Computed values

Q: What does r2SCAN+rVV10 give for NdYSnS [#109]?
A: The mean atomic volume is 27.0 Å³ per atom.

Task: estimate the DFT (PBE) result for Pd3Pt3Ga2Si [P-62m].
Answer: mean atomic volume 15.3 Å³ per atom

Task: estimate the r2SCAN+U result for Li₅Fe₂O₇ [#2].
Answer: mean atomic volume 8.3 Å³ per atom

Experimentally, NaNCO (R3m) has a volume of 13.93 Å³/atom (diffraction).
Q: What does DFT (PBE) give for NaNCO [#160]?
A: The mean atomic volume is 14.9 Å³ per atom.

Q: What does r2SCAN meta-GGA give for nickel hydride [#186]?
A: The mean atomic volume is 6.8 Å³ per atom.

As measured, VCl3 (R-3) has a volume of 22.62 Å³/atom (diffraction).
Q: What does r2SCAN+U give for vanadium(III) chloride [#70]?
A: The mean atomic volume is 24.2 Å³ per atom.

Task: estimate the r2SCAN meta-GGA result for Cd(AsF₆)F [#51] (ISPIN = 1).
Answer: mean atomic volume 15.1 Å³ per atom

When ScOBr (Pmmn) is measured, the volume is 20.36 Å³/atom (293 K, diffraction).
Task: estimate the r2SCAN+D4 result for ScOBr [C2/m].
Answer: mean atomic volume 19.8 Å³ per atom

Task: estimate the DFT (PBEsol) result for MAX-phase Nb₂CGa.
Answer: mean atomic volume 14.2 Å³ per atom

Task: estimate the DFT (PBE) result for EuOs4B4 [P42/n].
Answer: mean atomic volume 12.9 Å³ per atom

Task: estimate the r2SCAN meta-GGA result for Au2MnAl [Cmmm].
Answer: mean atomic volume 16.2 Å³ per atom

Q: What does r2SCAN meta-GGA give for TaVC [#156]?
A: The mean atomic volume is 12.4 Å³ per atom.